First-principles data

cubic Ca (110)/tetragonal W₅Si₃ (110)
functional: r²SCAN+rVV10
work of separation per unit area: 2.31 J m-2
minimum interfacial distance: 2.89 Å
work function of Ca minus that of W₅Si₃: -1.80 eV

MnPdPt₂Ni₂ in No. 10
functional: GGA-PBEsol
magnetic moment: 0.00 Bohr magnetons per atom

C₆H₁₅BrN₃NaO₃ in No. 159
functional: r²SCAN and r²SCAN+rVV10
remark: signs depend on the cell's orientation
electro-optical coefficient r51: -0.24 pm/V
electro-optical coefficient r11: -0.19 pm/V
electro-optical coefficient r33: -0.15 pm/V
electro-optical coefficient r13: -0.13 pm/V

Ba₂Ag₄Au₃In in No. 115
functional: r²SCAN
compression modulus: 59 GPa

hafnium zirconate in No. 7, Al–Ta defect pair (AlHf–TaHf), chemically ordered alloy
functional: r²SCAN
pairing energy for (Al(Hf)–Ta(Hf)) (q = +1) formed from Al(Hf) (q = 0) + Ta(Hf) (q = +1) (energy cost of separating the pair): 0.25 eV
pairing energy for (Al(Hf)–Ta(Hf)) (q = 0) formed from Al(Hf) (q = -1) + Ta(Hf) (q = +1) (energy cost of separating the pair): 0.38 eV
pairing energy for (Al(Hf)–Ta(Hf)) (q = -1) formed from Al(Hf) (q = -1) + Ta(Hf) (q = 0) (energy cost of separating the pair): 0.10 eV
pairing energy for (Al(Hf)–Ta(Hf)) (q = -2) formed from Al(Hf) (q = -1) + Ta(Hf) (q = -1) (energy cost of separating the pair): -0.06 eV

Ba2Mg2CuP3 in P63/mmc
functional: r²SCAN
compression modulus: 58 GPa

AlSiP in No. 156, at a temperature of 600 K
functional: r²SCAN
phonon frequency below which 50% of the heat is carried: 101 cm⁻¹
phonon frequency below which 90% of the heat is carried: 212 cm⁻¹

Ag₂CuPS₄ in No. 82, hole transport
functional: r²SCAN + SOC
max. power factor/τ (T = 300 K): 34 ×10¹⁰ W/(m K² s)
max. power factor/τ (T = 600 K): 58 ×10¹⁰ W/(m K² s)
max. power factor/τ (T = 900 K): 64 ×10¹⁰ W/(m K² s)

TaNO in No. 12
functional: r²SCAN
average nearest-neighbor distance around Ta (CN = 6): 2.056 Å

Sr₂Cu(AsO₄)₂ in No. 12
functional: r²SCAN
rms atomic displacement of strontium per Cartesian direction at 0 K: 0.043 Å
rms atomic displacement of copper per Cartesian direction at 0 K: 0.042 Å
rms atomic displacement of arsenic per Cartesian direction at 0 K: 0.038 Å
rms atomic displacement of oxygen per Cartesian direction at 0 K: 0.064 Å

Zn(OH)Cl in No. 186
functional: HSE06+D3
calculated energy band gap: 4.45 eV

La₂Ir₂ZnPd in No. 12
functional: HSE06
DOS near EF (about ±0.4 eV): 0.327 states/eV per atom
Voigt–Reuss–Hill shear modulus: 45.14 GPa
Young's modulus (Voigt–Reuss–Hill average): 121.2 GPa
enthalpy of mixing ΔH_mix from the Imma end members LaIrPd and LaIrZn: -88.56 meV/atom
Poisson's ratio (Voigt–Reuss–Hill average): 0.342
vL (polycrystal): 3.960 km s⁻¹

δ′-niobium mononitride
functional: r²SCAN
mean atomic volume: 10.7 Å³ per atom
experimental value: volume = 10.55 Å³/atom (diffraction)

SrSiO3 in Pm-3m, Li on Sr's site, in the growth that favours it most
functional: r²SCAN with HSE06 band edges
remark: further charges may be stable
defect formation energy at mid-gap: 0.36 eV

Sr2La2O5 in Cmcm
functional: GGA-PBEsol
magnetic moment: 0.00 Bohr magnetons per atom

KTl₃In₂Cl₆ in No. 12
functional: r²SCAN+rVV10
electron band mass: 0.42 m_e

La₄Mg in No. 139
functional: r²SCAN+rVV10
maximum magnetic moment on an individual atom: 0.24 μ_B
saturation magnetisation μ_0M_s: 0.04 T
magnitude of the spin polarization at the Fermi level: 9 %
min(E_non-FM) − EFM: 27 meV per magnetic atom

tantalum(V) fluoride in No. 15
functional: r²SCAN+rVV10
Ta–F nearest-neighbor distance: 1.87 Å

NbW₂MoSi₈ in No. 65
functional: MS0
DOS near EF (about ±0.4 eV): 0.207 states/eV per atom

Ca₆GaN₅ in No. 193, Ga-on-Ca antisite (GaCa), under the most favorable growth conditions for the defect
functional: r²SCAN with HSE06 band edges
formation energy at the VBM for charge state +1: -0.54 eV
formation energy at the VBM for charge state 0: 1.07 eV
formation energy at the VBM for charge state -1: 3.36 eV

scandium tungstate in No. 13
functional: r²SCAN
elastic constant C46: 9.3 GPa

Ca₂Mg₂CuP₃ in No. 194
functional: r²SCAN
shear modulus μ: 49.2 GPa
elastic modulus: 119 GPa
Poisson's ratio ν: 0.21
theoretical density: 2.93 g/cm^3
modulus of hydrostatic compression: 66.5 GPa
universal anisotropy: 0.07

MgNi2F6 in P-31m
functional: HSE06
optical dielectric constant: 2.26
refraction index: 1.50
double refraction: 0.047
reflectivity below the band gap: 0.041
electronic polarisability: 6.91 Å³ per formula unit

Cu₂MnZr₈(PO₄)₁₂ in No. 2
functional: r²SCAN+U
me* (DOS): 4.8 m_e
effective DOS Nc (T = 300 K): 2.6e+20 cm⁻³
energy separation to the next conduction band of the same spin: 0.22 eV
separation between the spin-up and spin-down conduction band minima: 0.30 eV
effective hole mass for density of states calculations: 19 m_e
effective density of states in the valence band at room temperature: 2e+21 cm⁻³

gallium sesquisulfide in No. 166
functional: r²SCAN+rVV10
remark: has imaginary modes; without LO-TO splitting
ω_max(Γ): 347 cm⁻¹
experimental value: Ga2S3 (Cc): highest zone-centre phonon = 407 cm⁻¹ (powder, Raman scattering)

TiSnS₂Se₂ in No. 164
functional: vdW-DF-cx
mean atomic volume: 22.2 Å³ per atom

C₁₀H₁₆ClN in No. 4
functional: r²SCAN+rVV10
electron band mass: 3.00 m_e

Na₃Li(SO₄)₂·6H₂O in No. 161
functional: AM05
compression modulus: 28 GPa

Zr₂RuGe₂ in No. 12
functional: r²SCAN
formation enthalpy: -0.80 eV/atom

In0.3125Ga0.6875As0.4375Sb0.5625/GaAs0.1875Sb0.8125 on InAs(001)
functional: HSE06 + SOC
barrier height for electrons going from In₀.₃₁₂₅Ga₀.₆₈₇₅As₀.₄₃₇₅Sb₀.₅₆₂₅ to GaAs₀.₁₈₇₅Sb₀.₈₁₂₅: 0.223 eV
barrier height for holes going from In₀.₃₁₂₅Ga₀.₆₈₇₅As₀.₄₃₇₅Sb₀.₅₆₂₅ to GaAs₀.₁₈₇₅Sb₀.₈₁₂₅: -0.103 eV
calculated energy gap of In₀.₃₁₂₅Ga₀.₆₈₇₅As₀.₄₃₇₅Sb₀.₅₆₂₅: 0.302 eV
calculated energy gap of GaAs₀.₁₈₇₅Sb₀.₈₁₂₅: 0.422 eV

SrMg₂Ni₂ in No. 139
functional: r²SCAN
avg. Bader charge (Sr): 1.30 e
avg. Bader charge (Mg): 1.34 e
avg. Bader charge (Ni): -1.99 e

YZrCu in P4/nmm
functional: r²SCAN
DOS near EF (about ±0.2 eV): 0.691 states/eV per atom